DFT results

According to HSE06, K2NiIO6 in C2/m has a calculated Eg^dir of 2.81 eV and a calculated band gap with SOC of 2.76 eV. At the HSE06 level, Ag2 Cl3 Li1 in P-3m1 shows a calculated Eg^dir of 3.47 eV. At the HSE06 level, Y2HfO5 in Pnma shows a calculated Eg^dir of 5.29 eV, a calculated band gap with SOC of 5.30 eV and a calculated minimum direct band gap with spin-orbit coupling of 5.30 eV. According to HSE06, Cs1 Nb1 S4 Tl2 in I-42m has a calculated Eg^dir of 3.17 eV, a calculated band gap with SOC of 2.98 eV and a calculated minimum direct band gap with spin-orbit coupling of 3.05 eV. At the HSE06 level, F7 Fr1 Rb2 Si1 in P4/mbm shows a calculated Eg^dir of 7.23 eV, a calculated band gap with SOC of 7.06 eV and a calculated minimum direct band gap with spin-orbit coupling of 7.06 eV. Experimentally, P2O5 (amorphous) has an optical gap of 8.6 eV (UV absorption edge). According to HSE06, P2O5 in Fdd2 has a calculated Eg^dir of 7.63 eV and a calculated band gap with SOC of 7.63 eV. According to HSE06, C10H6BrNO2 in P-1 has a calculated Eg^dir of 2.59 eV and a calculated band gap with SOC of 2.48 eV. At the HSE06 level, C10H12FeN6O2PdS4 in P-1 shows a calculated Eg^dir of 1.39 eV. According to HSE06, Be1 O4 Rb2 Si1 in Fddd has a calculated Eg^dir of 6.11 eV and a calculated band gap with SOC of 6.11 eV. According to G0W0@PBE, Bi3(TeO6)(BO3) in P63 (on the r2SCAN structure) has a calculated Eg^dir of 4.39 eV. At the r²SCAN+rVV10 level, germanium monoxide (GeO) in Imm2 shows a calculated Eg^dir of 2.77 eV. According to HSE06, AgAuO2 in P21/c has a calculated Eg^dir of 2.10 eV. At the r²SCAN level, Ge5 Si1 Sn1 in C2 shows a calculated Eg^dir of 0.51 eV. At the r²SCAN level, Na3 S6 Sm1 Y2 in C2/m (remark: 4f levels left out) shows a calculated Eg^dir of 2.98 eV. At the r²SCAN+rVV10 level, Cs2 S6 Th1 U1 in Fm-3m shows a calculated Eg^dir of 0.74 eV and a calculated band gap with SOC of 0.52 eV. At the HSE06 level, Ga2 Mg3 Se6 in R3 shows a calculated Eg^dir of 2.40 eV. As measured, LiNiPO4 (Pnma) has an optical gap of 5.1 eV (powder, main absorption edge in diffuse reflectance). At the r²SCAN0 level, olivine-type lithium nickel phosphate shows a calculated Eg^dir of 7.62 eV. According to r²SCAN+rVV10, C20H30N8O8 in P-1 has a calculated Eg^dir of 2.32 eV. At the HSE06 level, CH8BeF4LiNO in P21/c shows a calculated Eg^dir of 8.04 eV and a calculated band gap with SOC of 8.02 eV. According to HSE06, C13H15N3O3 in Cc has a calculated Eg^dir of 4.29 eV and a calculated band gap with SOC of 4.28 eV. According to r²SCAN+rVV10, C11H11N3O4 in P-1 has a calculated Eg^dir of 2.06 eV. At the r²SCAN level, Fr4 H10 Mg3 in Cmce shows a calculated Eg^dir of 3.50 eV, a calculated band gap with SOC of 3.50 eV and a calculated minimum direct band gap with spin-orbit coupling of 3.50 eV. At the HSE06 level, C12H14N2O4S in Pc shows a calculated Eg^dir of 3.95 eV and a calculated band gap with SOC of 3.78 eV. According to HSE06+D3, O1 S1 Sb2 Se1 in C2/m has a calculated Eg^dir of 1.43 eV, a calculated band gap with SOC of 1.34 eV, a density of 5.80 g/cm^3 and an energy relative to competing phases of 3 meV atom⁻¹. At the HSE06 level, K1 Rb1 Se3 Si1 in C2/m shows a calculated Eg^dir of 3.02 eV and a calculated band gap with SOC of 2.88 eV. According to HSE06, calcite-type scandium borate has a calculated Eg^dir of 6.30 eV and a calculated band gap with SOC of 6.30 eV. At the HSE06 level, C8H16CuIN4S2 in C2/c shows a calculated Eg^dir of 4.39 eV, a calculated band gap with SOC of 4.34 eV and a calculated minimum direct band gap with spin-orbit coupling of 4.34 eV. According to HSE06, Ca1 Li4 Sb2 in R-3m has a calculated Eg^dir of 2.19 eV. According to HSE06, I4 Li2 Na1 Tl1 in I-42m has a calculated Eg^dir of 4.19 eV, a calculated band gap with SOC of 3.43 eV and a calculated minimum direct band gap with spin-orbit coupling of 3.78 eV. According to HSE06, Ba1 Gd1 Li1 O3 in Cmcm has a calculated Eg^dir of 4.54 eV. At the HSE06 level, GaF3·3H2O in R3m shows a calculated Eg^dir of 7.96 eV and a calculated band gap with SOC of 7.75 eV. At the r²SCAN+rVV10 level, Al1 Cl4 Hg2 Tl1 in P1 shows a calculated Eg^dir of 2.34 eV and a calculated band gap with SOC of 1.70 eV.